Mg1 Pb1 Se2 (space group Pmmn) by vdW-DF2 → volume per atom 32.9 Å³/atom
B20 RhSn by r2SCAN meta-GGA → volume per atom 17.1 Å³/atom; vs lab value: volume = 16.90 Å³/atom (diffraction)
CaSnS2 (space group P4/mmm) by SevenNet-0 (machine-learned potential) → volume per atom 24.5 Å³/atom
NaTi2N3 (space group Cmcm) by r2SCAN meta-GGA → volume per atom 12.2 Å³/atom
Ga6NP5 (space group Pmm2) by r2SCAN+D3(BJ)-ATM → volume per atom 18.4 Å³/atom
jalpaite Ag3CuS2 by r2SCAN meta-GGA → volume per atom 18.4 Å³/atom; vs lab value: volume = 18.41 Å³/atom (diffraction)
EuIrGe3 (space group I4mm) by r2SCAN meta-GGA → volume per atom 19.7 Å³/atom
Ni3 Pd1 Y4 (space group Pm) by r2SCAN meta-GGA → volume per atom 20.7 Å³/atom
Mo1 N1 Sc2 (space group R-3m) by r2SCAN meta-GGA → volume per atom 15.2 Å³/atom
SrPd2In (space group Pmma) by PET-MAD-S 1.6 (machine-learned potential) → volume per atom 22.8 Å³/atom
Cl9 K3 Na1 Ni2 (space group P-3m1) by r2SCAN+U → volume per atom 24.1 Å³/atom
Mn1 Ni1 Zr4 (space group I422) by r2SCAN meta-GGA → volume per atom 19.2 Å³/atom